tetragonal Rh2LaAsP (P4/nmm, tetragonal) | r²SCAN | mean atomic volume: 17.8 Å³/atom
tetragonal Sn3AlPt4Ca2 (P-4m2, tetragonal) | r²SCAN | mean atomic volume: 21.4 Å³/atom
orthorhombic PtMgBa (Pnma, orthorhombic) | r²SCAN | mean atomic volume: 26.8 Å³/atom
Cu3AuIn8 (Pm-3m) | GGA-PBEsol | mean atomic volume: 21.2 Å³/atom
tetragonal BiCoLa3 (I4/mcm, tetragonal) | r²SCAN+rVV10 | mean atomic volume: 29.8 Å³/atom
orthorhombic ordered Mg0.25Zn0.75O (Cmmm, orthorhombic), -2.4% uniaxial strain along [100] | rigid-ion Morse (force field) | mean atomic volume: 9.1 Å³/atom
monoclinic ordered Sb2Se2Te0.5S0.5 (P2/m, monoclinic), -0.5% biaxial strain in the (001) plane | r²SCAN+D3(BJ) | mean atomic volume: 27.4 Å³/atom
monoclinic ordered SrHf0.5Zr0.5O3 (Pm, monoclinic) | SevenNet-0 (machine-learned potential) | mean atomic volume: 19.1 Å³/atom
tetragonal Pt2FeHf (P4/mmm, tetragonal) | HSE | mean atomic volume: 15.8 Å³/atom
rhombohedral PuIn2LiBr6 (R-3, rhombohedral) | r²SCAN+rVV10 | mean atomic volume: 31.8 Å³/atom
tetragonal Pb5Sb2OTe (P4/mmm, tetragonal) | GGA-PBEsol | mean atomic volume: 29.4 Å³/atom
AlSiO4H phase Egg | r²SCAN | mean atomic volume: 7.7 Å³/atom
triclinic C12H17BO4S (P-1, triclinic) | r²SCAN+rVV10 | mean atomic volume: 9.0 Å³/atom
cubic Pt3Ta (Fm-3m, cubic) | GGA-PBEsol | mean atomic volume: 15.7 Å³/atom; vs observed: Pt3Ta (Pmmn): volume 15.39 Å³/atom (diffraction)
tetragonal RuTa, at 8 GPa | WC | mean atomic volume: 15.2 Å³/atom; vs observed: RuTa (P4/mmm) at ambient pressure: volume 15.37 Å³/atom (diffraction)
tetragonal IrNi2Fe2 (P4_2/mnm, tetragonal) | r²SCAN | mean atomic volume: 12.0 Å³/atom
monoclinic C16H14CdN2O6 (C2/c, monoclinic) | r²SCAN+rVV10 | mean atomic volume: 9.4 Å³/atom
tetragonal CdTlIr4Sr4Si2 (I4mm, tetragonal) | HSE | mean atomic volume: 24.5 Å³/atom
Rh4NiAg5 (P3m1) | GGA-PBEsol | mean atomic volume: 14.8 Å³/atom
orthorhombic Sn2AuMg (Cmcm, orthorhombic) | PET-OMat-S (machine-learned potential) | mean atomic volume: 24.0 Å³/atom
orthorhombic Pt4CaSi2 (Pnma, orthorhombic) | r²SCAN | mean atomic volume: 16.6 Å³/atom
CuGaSeS (Cc) | PET-OMAD-S (machine-learned potential) | mean atomic volume: 19.8 Å³/atom
cubic Fe3Si (Fm-3m, cubic), -1.6% uniaxial strain along [001] | HISS (remark: doubtful) | mean atomic volume: 12.2 Å³/atom; vs observed: unstrained Fe3Si (Fm-3m): volume 11.24 Å³/atom (diffraction)
rhombohedral TiSc3Ag3S8 (R-3m, rhombohedral) | r²SCAN | mean atomic volume: 20.2 Å³/atom